* iron dicarbide (FeC2) (Pnnm, no. 58), lattice parameters set to FeN2 values: r²SCAN (remark: doubtful: it relaxed to a cell whose proportions differ from the given one's by over 8%) electronic density of states near the Fermi level (within about 0.4 eV) 0.550 states/eV per atom, spin polarisation near the Fermi level -33.72 %, ω_max(Γ) of the simulation cell 1455 1/cm, max. atomic spin moment ms 1.909 μ_B
* Zn2(AsO4)(OH) (P-1, no. 2): r²SCAN cell volume per atom 11.5 Å3/atom [measured: volume = 11.64 Å³/atom (diffraction)]
* Sr5Sb3 (P6_3/mcm, no. 193): r2SCAN+rVV10 average QTAIM charge of Sr 1.31 e, average QTAIM charge of Sb -2.08 e
* NaCaI3 (R3c), temperature: 300: r²SCAN largest principal value of the r2SCAN BTE lattice thermal conductivity tensor at 300 K 0.85 W/m·K, κL (avg., isotopically pure, 300 K, r2SCAN-BTE) 0.71 W/m·K, τ_4ph⁻¹/τ_tot⁻¹ for heat-carrying modes (r2SCAN-BTE, T = 300 K) 17.0 %, r2SCAN BTE mean free path Λ50 at 50% thermal conductivity accumulation at 300 K 18.6 nm, κL along a at 300 K (BTE, r2SCAN) 0.63 W/m·K, lattice thermal cond. κ_latt ∥ b (T = 300 K, r2SCAN, Boltzmann eq.) 0.63 W/m·K
* CsTmZnTe3 (Cmcm): r2SCAN+rVV10 with HSE06 band edges p-type limit of EF − EV -0.56 eV, n-type doping limit below the CBM 0.41 eV
* Ca2TeSe (R-3m, no. 166): r2SCAN+rVV10 vib. free energy (50 K) 25 meV/atom, vib. free energy (100 K) 21 meV/atom, vib. free energy (200 K) -1 meV/atom, vib. free energy (298 K) -35 meV/atom, vib. free energy (600 K) -181 meV/atom, vib. free energy (1000 K) -434 meV/atom
* Sr2CuZn2 (C2/m): r²SCAN second-order elastic constant C11 46.7 GPa, second-order elastic constant C12 25.8 GPa, second-order elastic constant C13 24.4 GPa, second-order elastic constant C22 54.3 GPa, second-order elastic constant C23 29.0 GPa, second-order elastic constant C33 52.9 GPa
* Ba5MgZn4 (P4/mmm, no. 123): r²SCAN mean Bader basin volume V_Bader of Ba 32.3 Å^3, mean Bader basin volume V_Bader of Mg 43.5 Å^3, mean Bader basin volume V_Bader of Zn 37.2 Å^3
* Na6MnS4 (P63mc): HSE06 calculated band-gap energy 3.01 eV
* KLiHg2Cl6 (R-3, no. 148): r2SCAN+rVV10 energy spacing of the two uppermost valence bands 0.00 eV
* Zr3TiBi2 (Immm), (101) surface, ending in Zr over Ti and, on the other side, ending in Bi over Zr: r²SCAN mean surface excess energy per unit area 1.48 J/m², average of the principal surface stresses (mean of both faces, tension positive) 1.5 N/m
* Ag2CdSiTe4 (I-42m, no. 121), substitutional P impurity at the Si site (P_Si): r2SCAN+rVV10 with HSE06 band edges photoluminescence linewidth at 300 K for recombination of a conduction-band electron with the defect in charge state +1 0.23 eV